Calculated properties

- monoclinic HfO4Sn (P2/c): HSE formation energy -2.63 eV/atom
- tetragonal BeO4S (I-4), (001) in-plane biaxial strain of +1.2%: LDA volume 11.4 Å³/atom [lab value: unstrained BeO4S (I-4): volume 11.59 Å³/atom (diffraction)]
- hexagonal ordered Na0.5Li0.5ZnP (P63mc): r²SCAN+rVV10 volume 18.6 Å³/atom
- beta-Mg2Si, uniaxial strain ∥ [001]: -1.5%: GGA-PBEsol volume 20.8 Å³/atom [lab value: unstrained Mg2Si (Fm-3m): volume 21.22 Å³/atom (diffraction)]
- tetragonal CuHgZr4 (P4/mmm): SevenNet-l3i5 (machine-learned potential) formation energy -0.13 eV/atom
- cubic AlMoTiW (F-43m): AM05 lowest optical phonon at the zone centre (negative if imaginary) 133.6 cm⁻¹
- MgTeO4 (I41md): r²SCAN reflectance at 58.4 nm by TDDFT 18.5 %, reflectance at 30.4 nm by TDDFT 0.58 %, depth of absorption at 58.4 nm by TDDFT 6.2 nm, depth of absorption at 30.4 nm by TDDFT 21.7 nm
- zinc-blende BeSe: GGA-PBEsol bulk modulus 81 GPa [lab value: bulk modulus 92.2 GPa (zinc blende (B3), powder, 300 K)]
- monoclinic O8RuS2Tl (C2/m): r²SCAN density 4.79 g/cm³, energy above competing phases 8 meV/atom, cohesive energy 4.38 eV/atom
- monoclinic ordered IrNi3Ge0.5Si3.5 (Pm): SevenNet-l3i5 (machine-learned potential) shear modulus (Hill average) 50.59 GPa, Young's modulus (Hill average) 138.7 GPa, Poisson's ratio (Hill average) 0.371, longitudinal speed of sound in a polycrystal 5.536 km/s, transverse speed of sound in a polycrystal 2.509 km/s, elastic Debye temperature 358.3 K
- antifluorite Li2Se, uniaxial strain ∥ [111]: +1%: HSE06@PBE theoretical smallest direct gap 4.353 eV
- trigonal AsKO6Te (P312): r²SCANh magnetic moment 0.00 μB/atom